First-principles data

When LaNiBN (space group P4/nmm) is calculated with SevenNet-l3i5 (machine-learned potential), the formation energy is -1.00 eV/atom.
We ran r2SCAN+rVV10 on InPb2Sn2 (space group I4/mmm) and found that its volume is 28.2 Å³/atom.
We ran PBE+D3(BJ) on a nanosheet of ordered WS₀.₅Se₁.₅ (space group C2/m) (1 layer thick) and found that its cleavage energy is 0.57 J/m2.
We ran DFT (PBEsol) on AlB2-type vanadium diboride (space group P6/mmm) (at a pressure of 15 GPa) and found that its volume is 7.3 Å³/atom. As measured, VB2 (P6/mmm) at ambient pressure has a volume of 7.82 Å³/atom (diffraction).
We ran r2SCAN+rVV10 on Sr₅In₃ (space group I4/mcm) and found that its net magnetic moment is 0.00 μB/atom.
We ran PBE+D3(BJ) on a nanosheet of SnZnSe₂ (space group R3m) (1 layer thick) and found that its cleavage energy is 0.37 J/m2.
When Na₂Hg₃PbBi₄ (space group P4/mmm) is calculated with r2SCAN+rVV10, for the best-conducting or the mean polarisation, the energy of the lowest plasmon for the best-conducting or the mean polarisation is 5.33 eV.
We ran rev-vdW-DF2 on a nanosheet of carbon (C) (space group R3̄m) (4-layer-thick film) and found that its cleavage energy is 0.40 J/m2.
When Mn7V2O10 (space group P-1) is calculated with r2SCAN+U (remark: the magnetic order is undecided), the largest atomic moment is 4.23 μB and the magnetisation is 0.28 T.
We ran DFT (PBE) on Ge₁₁C (space group Cm) and found that its density of states within about 0.4 eV of the Fermi level is 0.083 states/eV per atom.
We ran r2SCANh on LuFeO₃ (space group Cmcm) and found that its calculated band gap is 2.53 eV. Experiment gives LuFeO3 (orthorhombic perovskite, Pnma) an optical gap of 2.06 eV (powder, UV-visible absorbance).
We ran r2SCAN+rVV10, averaged at 300 K on Zn₂GeSiAs₄ (space group P222₁) and found that its mean hole mass is 0.33 mₑ.
When delta-Al₃Ni₂ (space group P3̄m1) (at a pressure of 6 GPa) is calculated with DFT (PBEsol), the lattice constant a is 3.945 Å, the lattice constant c is 4.813 Å, the density is 5.077 g/cm³, the mean distance to the nearest neighbour is 2.391 Å, the shortest distance from Ni to its first shell of neighbours is 2.384 Å and the longest distance from Ni to its first shell of neighbours is 2.677 Å. Experiment gives Al3Ni2 (P-3m1) at ambient pressure a = 4.036, c = 4.9 Å and a density of 4.9 g/cm³.
When SrZnAl2Si (space group I4mm) is calculated with DFT (PBE), the net magnetic moment is 0.00 μB/atom.
We ran r2SCAN+D3 on calcium selenogallate (CaGa₂Se₄) (space group Cc) and found that its density is 4.65 g/cm³ and its energy above competing phases is 42 meV/atom. In the lab, CaGa2Se4 (BaIn2Se4 type, Fddd) shows a density of 4.68 g/cm³ (directly measured density).
We ran r2SCAN+rVV10 on Na₂NiP₂ (space group Cmcm) and found that its lowest optical vibration at Γ is 70 cm⁻¹ and its highest vibration at Γ, with the longitudinal shift is 497 cm⁻¹.